Computed values

Compound & Symmetry & Functional & Result & lab value \\
\hline
Cu$_{2}$BaGeS$_{4}$ & P3$_{1}$21 & r2SCANh & calculated smallest direct band-gap energy E$_{g}$,dir 2.28 eV & band gap = 2.47 eV (powder) \\
HfSeS & P3m1 & HSE06 & calculated smallest direct band-gap energy E$_{g}$,dir 2.45 eV; calculated band gap in the presence of spin-orbit coupling 1.28 eV; calculated direct band gap with SOC 2.25 eV & - \\
BiAu$_{2}$Cs$_{4}$P & Amm2 & HSE06 & calculated smallest direct band-gap energy E$_{g}$,dir 1.71 eV; calculated band gap in the presence of spin-orbit coupling 1.38 eV; calculated direct band gap with SOC 1.57 eV & - \\
Al$_{2}$MnLi$_{3}$O$_{6}$ & P-1 & r2SCAN+U & calculated smallest direct band-gap energy E$_{g}$,dir 2.21 eV & - \\